Simulation summary

formula; space group; system; theory; remark; result; expt.
SnSiSe3; C2/m; -; HSE; -; computed VBM–CBM gap 1.44 eV; -
amorphous HfO2; -; Sn on the Hf site; HSE; "this method failed its lab check; a learned potential made the glass; the carrier often lies away from the defect"; SD of the (+1/0) level above EV over sites 0.23 eV; -
tetragonal Sr3Fe2O5Cl2; I4/mmm; -; r²SCAN+U; -; volume per atom 15.6 A^3/atom; volume = 15.40 Å³/atom (diffraction)
triclinic Gd6NiCl10; P-1; -; r²SCAN+rVV10; -; formation enthalpy -2.18 eV per atom; -
hexagonal Mn2AlC; P63/mmc; -; r²SCAN; -; volume per atom 11.3 A^3/atom; -
orthorhombic NbFeIr; Imma; -; r²SCAN; -; "elastic stiffness C44 122 GPa; elastic stiffness C55 134 GPa; elastic stiffness C66 87.8 GPa"; -
monoclinic ZrO2; P21/c; Ca on Zr's site next to Sr on Zr's site; PBE0; -; Eb for (Ca_Zr-Sr_Zr)[4−] from Ca_Zr[2−] + Sr_Zr[2−] (energy cost of separating the pair) -0.61 eV; -
orthorhombic CaRu2O6; Pnma; -; HSE; -; computed direct band gap 1.43 eV; -
pucherite (BiVO4); -; Sn on the Bi site; r²SCAN with HSE06 band edges; -; "zero-phonon line (ZPL) for hole capture at q = -1 1.89 eV; lattice relaxation energy for hole capture by the -1 charge state 0.83 eV; mean phonon energy ħω for hole capture at q = -1 53 meV; lower bound on the Huang–Rhys factor S for hole capture in charge state -1 15.9; classical activation energy for non-radiative capture of a hole by the defect with charge -1 0.34 eV; free-to-bound emission peak (radiative hole capture, initial q = -1) 1.06 eV"; -
K3LiU2Se6; C2/m; -; r²SCAN+rVV10; -; "average volume of potassium atoms by Bader partitioning 21.4 Å³; average volume of lithium atoms by Bader partitioning 4.4 Å³; average volume of uranium atoms by Bader partitioning 20.9 Å³; average volume of selenium atoms by Bader partitioning 38.9 Å³"; -
triclinic K2Zn(NH2)4; P-1; -; r²SCAN; -; "average volume of potassium atoms by Bader partitioning 20.4 Å³; average volume of zinc atoms by Bader partitioning 12.9 Å³; average volume of nitrogen atoms by Bader partitioning 18.5 Å³; average volume of hydrogen atoms by Bader partitioning 5.0 Å³"; -
Pm-3m RuAl(100) on P4/mmm SrNb4O6(001); -; -; r²SCAN+rVV10; -; "work per unit area to separate the interface into two free surfaces 3.51 J m⁻²; shortest interatomic distance across the interface 2.15 Å; V_CPD 1.60 eV"; -
cubic Y3ScO6; Ia-3; Mg on the Sc site, growth conditions most conducive to defect formation; r²SCAN with HSE06 band edges; -; defect formation energy with EF halfway between the VBM and CBM 0.39 eV; -
orthorhombic CaTiO3; Pnma; -; r²SCAN; -; "electric field gradient Vzz at Ca -2.02 ×10²¹ V/m²; quadrupole asymmetry parameter for calcium 0.45; magnitude of the Ca quadrupole coupling constant 1.99 MHz; frequency of the uppermost Ca NQR line 0.418 MHz; electric field gradient Vzz at Ti -0.55 ×10²¹ V/m²; quadrupole asymmetry parameter for titanium 0.82"; field gradient asymmetry = 0.75 (for Ca, by solid-state nuclear magnetic resonance, on a powder), quadrupole coupling = 2.09 MHz (for Ca, for ⁴³Ca, by solid-state nuclear magnetic resonance, on a powder)
cubic MnGa4; Im-3m; under biaxial strain of -1% in the (110) plane; DFT-LDA; not the ground state; computed VBM–CBM gap 0.00 eV; unstrained MnGa4 (Im-3m): band gap = 0 eV (a metal, no gap)
tetragonal Sr2PdAg3In4; P-4m2; -; r²SCAN; -; "CIE L* 89; redness (a*) -4; b* (CIELAB color) 13; chroma C* 13"; -
monoclinic K3Pm2TmTe6; C2/m; -; r²SCAN+rVV10; 4f levels left out; "E above hull 3 meV atom⁻¹; density ρ 5.21 g/cm3; SOC-corrected formation energy -1.642 eV per atom"; -
tetragonal MgRu3Si2; P4/mmm; Mössbauer hyperfine parameters of 99Ru; r²SCAN; -; average Mössbauer isomer shift (IS) referenced to ruthenium metal -0.42 mm/s; -
orthorhombic Ru2CuAl3; Cmmm; -; DFT-LDA; -; average DOS within approximately ±0.2 eV of the Fermi level 0.315 states/eV per atom; -
C19H18O; C2; -; HSE; -; computed VBM–CBM gap 3.49 eV; -
orthorhombic SiSe; Imma; -; r²SCAN+rVV10; elastically unstable; density ρ 3.38 g/cm3; -
rhombohedral Ag2InGa; R3m; -; r²SCAN; -; (ρλ)_max (worst transport axis) 11.5 ×10⁻¹⁶ Ω m²; -
Cu2Ga2Te3S; C2; gap: own, wavelength: 589, thickness: 500; r²SCAN with independent particles and HSEsol's gap; -; "variation of the optical absorption onset with polarisation 0.14 eV; absorption coefficient at 589 nm 5.18 per μm; theoretical maximum solar cell efficiency for a film 500 nm thick 28.0 %; electronic contribution to the relative permittivity at the independent-particle level 9.30"; -
amorphous Al-doped SiO2 (11 cation % Al); -; -; r²SCAN+rVV10; "a learned potential made the glass; this method failed its lab check; its conductivities tend to be low"; κAF(600 K) 1.15 W m⁻¹ K⁻¹; -